Values from experiment

composition & method & volume of the conventional unit cell [Å³] \\
\hline
CsTe (Pbam, 8 atoms per cell, Rietveld refinement of powder diffraction data) & experiment & 353.5 \\
N2 (Pa-3, Z = 4, experimental structure quoted from Wyckoff) & experiment & 179.4 \\
FeP3O9 (Cc, Z = 12, diffraction) & experiment & 1885 \\
ZnS (15R, R3m, 30 atoms per cell, hexagonal axes) & experiment & 591.9 \\
Ca3Al2Si3O12 (Ia-3d, Z = 8, diffraction) & experiment & 1665 \\
Fe2VO4 (cubic inverse spinel, Fd-3m, Z = 8, powder) & experiment & 596.5 \\
HgI2 (I41/acd, Z = 32, 293 K, diffraction) & experiment & 3823 \\
TbAl3(BO3)4 (huntite, R32, hexagonal axes, Z = 3) & experiment & 543 \\
Sr2GeN2 (P42/mbc, 40 atoms per cell, diffraction) & experiment & 749.7 \\
MgSiO3 (Pbcn, Z = 8, diffraction) & experiment & 430.1 \\
KHg (P-1, Z = 4, diffraction) & experiment & 293.9 \\
NaCl (Fm-3m, Z = 4, X-ray diffraction) & experiment & 178.5 \\
ThB6 (cubic, Pm-3m, Z = 1) & experiment & 69.42 \\
MgV2Cu2O8 (P21/c, Z = 4, diffraction) & experiment & 620 \\
Lu2Ru3Si5 (Sc2Fe3Si5 type, P4/mnc, Z = 4) & experiment & 624.9 \\
CuFeS2 (chalcopyrite, I-42d, 16 atoms per cell) & experiment & 293 \\
RbScS2 (R-3m, hexagonal axes, 12 atoms per cell, 293 K, diffraction) & experiment & 287.8 \\
Sb (arsenic structure, R-3m, hexagonal axes, 6 atoms per cell, 299 K, X-ray diffraction) & experiment & 181.4 \\
MgTa2O6 (trirutile, P42/mnm, 18 atoms per cell) & experiment & 204.1 \\
Y10Al3Ru (P63/mmc, Z = 2, 293 K, diffraction) & experiment & 764 \\
KMn6P7O24 (P21/m, Z = 2, diffraction) & experiment & 898.5 \\
Cs2AgSbCl6 (Fm-3m, Z = 4, powder X-ray diffraction) & experiment & 1225 \\
NaZr2P3O12 (rhombohedral NASICON, R-3c, hexagonal axes, Z = 6) & experiment & 1531 \\
LiZnP3O9 (P212121, 56 atoms per cell, 296 K, diffraction) & experiment & 612.8 \\
CaCu3Ru4O12 (cubic A-site ordered quadruple perovskite, Im-3, Z = 2) & experiment & 410.2 \\
KInTe2O6 (Pnma, 40 atoms per cell, 298 K, diffraction) & experiment & 640.4 \\
Re2S2O13 (Pba2, 34 atoms per cell, 153 K, diffraction) & experiment & 480.3 \\
NiPH15O11 (Pmn21, Z = 2, 293 K, diffraction) & experiment & 471.4 \\
CCl3 (Pnma, Z = 8, 100 K, diffraction) & experiment & 712 \\
VSO5 (Pnma, Z = 4, diffraction) & experiment & 328.2 \\
ScB4Os3 (Cmcm, 32 atoms per cell, diffraction) & experiment & 341.7 \\
C6H14O5 (P21, 50 atoms per cell, 150 K, diffraction) & experiment & 398.1 \\